First-principles data

[LDA] hafnium tantalum carbide HfTaC2 (P4/mmm): average volume per atom = 11.3 Å³/atom
[optB88-vdW] L12 Pd3La (Pm-3m): average volume per atom = 19.2 Å³/atom; vs observed: volume = 18.85 Å³/atom (diffraction)
[SevenNet-0 (machine-learned potential)] gamma-copper(I) bromide (F-43m), at 2 GPa: average volume per atom = 22.3 Å³/atom; vs observed: CuBr (F-43m) at ambient pressure: volume = 23.09 Å³/atom (diffraction)
[r2SCAN] barium magnesium sulfide BaMg2S3 (Cc): average volume per atom = 25.6 Å³/atom
[r2SCAN] titanium telluride Ti5Te4 (I4/m): average volume per atom = 21.7 Å³/atom; vs observed: volume = 21.65 Å³/atom (diffraction)
[r²SCAN+U] cesium cobalt oxide Cs6Co4O11 (C2/m): average volume per atom = 22.6 Å³/atom
[revPBE] hcp scandium: average volume per atom = 25.3 Å³/atom; vs observed: volume = 24.81 Å³/atom (diffraction)
[PET-OMat-S (machine-learned potential)] beta-cesium lead iodide: average volume per atom = 50.7 Å³/atom; vs observed: CsPbI3 (Pnma): volume = 44.51 Å³/atom (295 K, diffraction)
[r2SCAN] Co (Fm-3m), no spin: average volume per atom = 9.9 Å³/atom; vs observed: Co (Fm-3m): volume = 11.17 Å³/atom (diffraction)
[PET-OMAD-S (machine-learned potential)] SnOS (P213): average volume per atom = 15.6 Å³/atom
[PBEsol] gallium aluminum phosphide GaAlP2 (P-4m2): average volume per atom = 20.3 Å³/atom
[r2SCAN] intermetallic Y2Ru2Al (Immm): average volume per atom = 20.1 Å³/atom
[r2SCAN] cesium azide (CsN3) (C2/m): average volume per atom = 21.3 Å³/atom
[r²SCAN+rVV10] yttrium platinum bismuthide (YPtBi) (F-43m): average volume per atom = 24.8 Å³/atom
[CHGNet 0.3.0 (machine-learned potential)] Cd2TeSe (P4/mmm), m/n superlattice, m = 1, n = 1: average volume per atom = 26.6 Å³/atom
[PBE+D3(BJ)] intermetallic LaAl2Zn2 (P-3m1): average volume per atom = 22.1 Å³/atom; vs observed: LaAl2Zn2 (I4/mmm): volume = 20.29 Å³/atom (diffraction)